Table 2. Ionization potential of some elements
Element	IE (eV)
iridium	8.97
platinum	8.96
gold	9.23
mercury	10.44
thallium	6.11
lead	7.42
bismuth	7.29
polonium	8.42
astatine	9.32
radon	10.75